{"formula": "hexagonal NbB2", "xc": "DFT-r2SCAN", "bulk modulus [GPa]": 297}
{"formula": "ilmenite NaSbO3", "sg": "R-3", "xc": "DFT-r2SCAN", "rms displacement at 298 K (Na, c) [Å]": 0.105, "rms displacement at 298 K (Na, perpendicular to c) [Å]": 0.109, "rms displacement at 298 K (Sb, c) [Å]": 0.079, "rms displacement at 298 K (Sb, perpendicular to c) [Å]": 0.063, "rms displacement at 298 K (O, c) [Å]": 0.091, "rms displacement at 298 K (O, perpendicular to c) [Å]": 0.085}
{"formula": "Ag5AuF4", "sg": "Cm", "xc": "DFT-r2SCAN", "bulk over shear modulus": 7.21, "longitudinal sound speed [km/s]": 3.30, "transverse sound speed [km/s]": 1.13, "mean sound speed [km/s]": 1.28, "Debye temperature [K]": 151, "minimum lattice thermal conductivity [W/(m K)]": 0.48}
{"formula": "Al6Ir5Fe", "sg": "Cmmm, #65", "case": "193Ir Mössbauer effect", "xc": "DFT-r2SCAN", "mean isomer shift against Ir metal [mm/s]": -0.29}
{"formula": "alpha-alane (AlH3)", "xc": "DFT-r2SCAN", "bulk modulus [GPa]": 38, "experiment": "bulk modulus = 40 GPa (synchrotron powder XRD under pressure)"}
{"formula": "Y2CeK3Se6", "sg": "C2/m, #12", "xc": "r²SCAN+rVV10", "elastic constant (C46) [GPa]": 9.8}
{"formula": "Mg3ZnCd2S4Se2", "sg": "P1", "xc": "AM05", "electron effective mass [m_e]": 0.19}
{"formula": "CoNb2As", "sg": "P21/m, #11", "xc": "DFT-r2SCAN", "elastic constant (C46) [GPa]": 18.2}
{"formula": "Fe(C3H6O)2(SCN)2", "sg": "P-1, #2", "xc": "r²SCAN+rVV10", "field gradient Vzz (O) [×10²¹ V/m²]": -16.6, "field gradient's asymmetry (O)": 0.06, "quadrupole coupling size (O) [MHz]": 10.3, "highest NQR line (O) [MHz]": 3.08, "field gradient Vzz (S) [×10²¹ V/m²]": 21.0, "field gradient's asymmetry (S)": 0.12}
{"formula": "Zr2CaS4", "sg": "Cmcm, #63", "xc": "DFT-r2SCAN", "mean Bader charge (Ca) [e]": 1.54, "mean Bader charge (Zr) [e]": 1.96, "mean Bader charge (S) [e]": -1.36}
{"formula": "In2Te3", "sg": "I41md, #109", "case": "electrons as charge carriers", "xc": "HSE06 with spin–orbit coupling", "Seebeck coefficient at 300 K (doping 1e+18 per cm³) [μV/K]": -504, "Seebeck coefficient at 300 K (doping 1e+19 per cm³) [μV/K]": -308, "Seebeck coefficient at 300 K (doping 1e+20 per cm³) [μV/K]": -135, "Seebeck coefficient at 300 K (doping 1e+21 per cm³) [μV/K]": -38}
{"formula": "Pt4Fe3V", "sg": "Pmma, #51", "xc": "DFT-r2SCAN", "calculated band gap with spin-orbit coupling [eV]": 0.00}
{"formula": "CoFeRe", "sg": "P3m1, #156", "xc": "r²SCAN+SOC", "density of states within about 0.2 eV of the Fermi level [states/eV per atom]": 1.039, "largest spin moment on one atom [μB]": 2.699, "largest orbital moment on one atom, in size [μB]": 0.079}
{"formula": "AgPdTa", "sg": "P4/nmm, #129", "xc": "DFT-r2SCAN", "volume [Å³/atom]": 16.7}
{"formula": "Sn2AgAs3(0 1 0)", "sg": "Cc, #9", "case": "12.8 Å thick film", "xc": "DFT-PBEsol", "work function [eV]": 4.57}
{"formula": "SrCaZnP2", "sg": "Cmc21", "case": "Li on Sr's site", "xc": "DFT-HSE06", "transition level above valence band (0/-1) [eV]": 0.02, "transition level below conduction band (0/-1) [eV]": 0.98}
{"formula": "film of LiF(100) on Sr3Ti2O7(001)", "xc": "r²SCAN+rVV10", "work of separation [J/m²]": 0.676, "shortest distance across [Å]": 1.93, "interface dipole [eV]": 0.782}
{"formula": "Sc3Y5As8", "sg": "R-3m, #166", "xc": "DFT-r2SCAN", "shear modulus [GPa]": 57.8, "Young's modulus [GPa]": 141, "Poisson ratio": 0.22, "density [g/cm³]": 5.29, "hydrostatic bulk modulus [GPa]": 84.4, "universal anisotropy index": 0.39}
{"formula": "VMn2O5(0 2 1)", "sg": "C2/c, #15", "xc": "r²SCAN+rVV10", "remark": "may be polar", "surface energy [J/m2]": 0.98}
{"formula": "Mg30CuCaO32", "sg": "P4/mmm, #123", "case": "at 300 kelvin", "xc": "DFT-r2SCAN", "median free path (heat carriers) [nm]": 250, "median speed (heat carriers) [km/s]": 6.1, "median lifetime (heat carriers) [ps]": 43}
{"formula": "Si2CN4", "sg": "Aea2, #41", "case": "+1% (001) biaxial strain, out-of-plane dimension fixed", "xc": "DFT-r2SCAN", "energy relative to the unstrained cell [meV/atom]": 3.734, "mean in-plane stress, positive in tension [GPa]": 4.530}
{"formula": "NaInNpCl6", "sg": "P-31c", "xc": "r²SCAN+rVV10", "sizes of spin moments (with spin-orbit coupling, Np) [μB]": 2.73, "net spin moment (with spin-orbit coupling) [μB per formula unit]": 2.87}
{"formula": "CaN6", "sg": "Fddd, #70", "xc": "DFT-r2SCAN", "formation energy [eV/atom]": -0.20, "experiment": "formation enthalpy = 14.6 kJ/mol"}
{"formula": "SrBaSiO4", "sg": "P212121, #19", "xc": "DFT-r2SCAN", "remark": "signs depend on the cell's orientation", "Pockels coefficient (r63) [pm/V]": 0.43, "Pockels coefficient (r52) [pm/V]": 0.21, "Pockels coefficient (r41) [pm/V]": 0.09}